## SnTe3O8 (cubic, Ia-3, 96 atoms per cell)
Experimental results
conventional cell volume: 1380 Å³

## Ce2In8Ir (P4/mmm, Z = 1, 298 K, diffraction)
Experimental results
conventional cell volume: 266 Å³